DFT results

HSE06 run on SbOF (space group P21/c) finished: calculated min. direct gap = 4.41 eV
r2SCAN+U run on NaCrTi2O6 (space group Cm) finished: calculated min. direct gap = 2.75 eV
HSE06 run on GaTeI (space group P3m1) finished: calculated min. direct gap = 1.73 eV
HSE06 run on CaGeO₃ perovskite (space group Pnma) finished: calculated min. direct gap = 3.99 eV, crystallographic density Dx = 5.17 g/cm3, formation energy with respect to competing phases = 95 meV/atom; vs experimental value: density = 5.17 g/cm³ (perovskite)
r2SCAN+rVV10 run on galena (PbS) (space group Fm-3m) finished: calculated min. direct gap = 0.59 eV; vs experimental value: smallest direct gap = 0.41 eV (rocksalt, 300 K)
PBE run on K₂PtAs₂ (space group Cmcm) finished: calculated min. direct gap = 1.15 eV
HSE06 run on Ag₃AsS₄ (space group I4̄2m) finished: calculated min. direct gap = 1.63 eV, crystallographic density Dx = 4.73 g/cm3, formation energy with respect to competing phases = 12 meV/atom
HSE06 run on TaSiI₄Cl₄ (space group Pm) finished: calculated min. direct gap = 2.27 eV
r²SCAN run on Tl₃MnFeS₄ (space group C2) finished: calculated min. direct gap = 1.39 eV
HSE06 run on LiScIn₂Br₆ (space group Fm3̄m) finished: calculated min. direct gap = 4.06 eV
HSE06 run on Na₄Li₁₁Nb₅O₂₀ (space group P2/c) finished: calculated min. direct gap = 5.70 eV, formation energy with respect to competing phases = 11 meV/atom
HSE06 run on SiO₂ (space group I4̄2d) finished: calculated min. direct gap = 7.71 eV; vs experimental value: SiO2 (P42/mnm): optical gap = 8.75 eV (single crystal, 290 K, optical absorption threshold)